DFT results

With LDA, we obtain for MgAgP (F4̄3m) an average DOS within approximately ±0.2 eV of the Fermi level of 0.053 states/eV per atom.
Calculations on K2Fe2O(BO3)2 (P321) with r2SCAN yield a density of 2.83 g/cm^3, an energy above the lowest-energy combination of other phases of 14 meV atom⁻¹ and a cohesive energy per atom of 5.48 eV per atom.
Calculations on ZrF₄ (I4/mmm) with r2SCAN+rVV10 yield a V/N of 13.2 Å³/atom. In experiments on ZrF4 (P42/m), the volume is 12.04 Å³/atom (293 K, diffraction).
With LDA, we obtain for Ca₃NSb (Pm3̄m) (+0.8% [001] uniaxial strain) a V/N of 21.6 Å³/atom. When unstrained Ca3NSb (Pm-3m) is measured, the volume is 22.87 Å³/atom (diffraction).